[r2SCAN+rVV10 with HSE06 band edges] caesium hexachlorogermanate (Fm-3m), O(Cl): number of unpaired electrons in the +1 charge state = 0.00, number of unpaired electrons in the 0 charge state = 1, number of unpaired electrons in the -1 charge state = 0.00
[rVV10] SnHgSe2, sheet, parallel-stacked bilayer with Se in the hollow position (remark: doubtful): ionization potential = 4.6 eV
[r²SCAN] CaNi4Si2 (I4/mcm): imaginary dielectric function ε2 (interband only) at 0.5 eV = 56, imaginary dielectric function ε2 (interband only) at 0.75 eV = 48, imaginary dielectric function ε2 (interband only) at 1 eV = 31, imaginary dielectric function ε2 (interband only) at 1.25 eV = 22, imaginary dielectric function ε2 (interband only) at 1.5 eV = 19, imaginary dielectric function ε2 (interband only) at 2 eV = 9.8
[r²SCAN] AuIrF6 (P-1): size of the spin moment per gold atom with spin-orbit interaction included = 0.46 μ_B
[r²SCAN] LaScO2Te (I4mm): lowest zone-center optical phonon frequency (negative if imaginary) = 66.83 cm⁻¹
[r²SCAN] SrCu2 (Fd-3m) (remark: doubtful): direction-averaged Drude plasma frequency = 2.778 eV
[r²SCAN] Rb4BiPa3O12 (Im-3m): valence-band separation Ev1 − Ev2 = 0.00 eV
[r²SCAN] amorphous SiO2/HfO2 with a dipole layer of Ho oxide (remark: a learned potential made the glass): Vth change = -0.288 V, thickness increase = 2.47 Å, excess energy per cation over the crystalline oxide = -0.033 eV
[r2SCAN + SOC] FrAl5S8 (C2/m): spin-orbit-induced spin splitting in the valence band = 0.00 meV, coefficient α of the SOC-induced valence-band spin splitting = 0.00 eV Å, conduction-electron spin splitting = 0.00 meV, conduction-band spin-splitting coefficient α = 0.00 eV Å
[r2SCAN with HSE06 band edges] Sr2(CN2)Cl2 (C2/m), Si(N) (remark: further charges may be stable): number of unpaired electrons in the +3 charge state = 0.00, number of unpaired electrons in the 0 charge state = 1, number of unpaired electrons in the -1 charge state = 0.00
[GGA-PBEsol] Zr2SnN (R3m), on the lattice of Ti2SnN: density of states within about 0.2 eV of the Fermi energy = 0.292 states/eV per atom, average vF = 7.077 10⁵ m/s, direction-averaged Drude plasma frequency = 5.516 eV, ħω_p,ab = 6.331 eV, free-carrier plasma energy in the c direction = 3.337 eV, direction-averaged ρλ = 12.22 10⁻¹⁶ Ω m²
[r2SCAN+rVV10 with HSE06 band edges] I4_1/amd Mo2N(001)/I4/mmm Cs2HgO2(001) contact (remark: this method failed a lab check: a barrier's change between two metals on one substrate): Schottky barrier to the conduction band = 2.72 eV, Schottky barrier to the valence band = 0.69 eV
[r2SCAN with HSE06 band edges] Mg2SiO4 (Fd-3m), O vacancy: ZPL for capture of a valence-band hole (initial charge state 0) = 3.57 eV
[r²SCAN] Mg2VSbO6 (R3): average partial charge on magnesium by Bader partitioning = 1.76 e, average partial charge on vanadium by Bader partitioning = 1.97 e, average partial charge on antimony by Bader partitioning = 3.02 e, average partial charge on oxygen by Bader partitioning = -1.42 e
[r2SCAN+U] CaMg6NiO8 (P4/mmm): energy above hull (E_hull) = 79 meV per atom, volumetric mass density = 3.88 g/cc
[PET-OMAD-S (machine-learned potential)] elemental ruthenium (R-3m): atomic volume = 13 Å³ per atom [measured: Ru (P63/mmc): volume 13.57 Å³/atom (diffraction)]